First-principles data

compound; space group; case; theory; remark; electronic specific-heat coefficient γ [mJ/(mol K²)]; expt.
CsCuBr3; #194; -; PBEsol+DMFT; -; 11.690; -
BaSrNiSbO6; F-43m; +1% biaxial strain in the (001) plane; PBEsol+DMFT; -; 11.06; -
TaCrIr6; #123; -; PBEsol+DMFT; -; 35.224; -
Ti3Fe6In2Ga; #71; -; PBEsol+DMFT; -; 74.52; -
NiCo5Ge3; #193; under 6 GPa; PBEsol+DMFT; -; 43.137; -
NiPt; #221; -; PBEsol+DMFT; -; 15.156; Pt0.5Ni0.5 (alloy, disordered fcc, Fm-3m): Sommerfeld coefficient 12.81 mJ/(mol K²) (polycrystal, disordered, low-temperature specific heat)
Ta2NbCo2Mo4; #12; -; PBEsol+DMFT; -; 32.328; -
Hf3TiSe5Te3; P3m1; -; PBEsol+DMFT; -; 5.21; -
TiHg; -; (101)-oriented film, about 14 Å thick, with cadmium in place of the outermost mercury; PBEsol+DMFT; -; 14.264; -
VSb2; #140; (110) in-plane biaxial strain of -3%; PBEsol+DMFT; -; 8.586; -
NbS; Pm-3m; -; PBEsol+DMFT; -; 2.624; -
NbFeS5; #11; -; PBEsol+DMFT; doubtful: the cell's symmetry or starting geometry may have kept it from a lower structure; 20.741; -
WTi2IrO8; #35; ε_[001] = +1.5%, uniaxial; PBEsol+DMFT; -; 8.03; -
VCo4Ga3; P4/mmm; -; PBEsol+DMFT; -; 40.168; -
Co2AgAl; #123; with the lattice vectors of Co2CuAl; PBEsol+DMFT; -; 29.364; -
NbZr2CN2; #44; -; PBEsol+DMFT; -; 4.956; -
Zr2Cr2AlC3; #194; -; PBEsol+DMFT; -; 36.784; -
NiAl; #59; -; PBEsol+DMFT; -; 2.628; -
Ta5Mn4Fe; P4/mmm; -; PBEsol+DMFT; -; 13.97; -
CoFe2; #63; -; PBEsol+DMFT; -; 26.538; -
LuCo2Ni; #123; -; PBEsol+DMFT; -; 52.84; -
hexagonal MoP; -; -; PBEsol+DMFT; -; 2.014; Sommerfeld coefficient 2.38 mJ/(mol K²) (from the heat capacity, on a single crystal)
Co2NiSi3P6; C2; -1.2% biaxial strain in the (010) plane; PBEsol+DMFT; -; 16.26; -
CoRhAs2; #11; -; PBEsol+DMFT; -; 8.120; -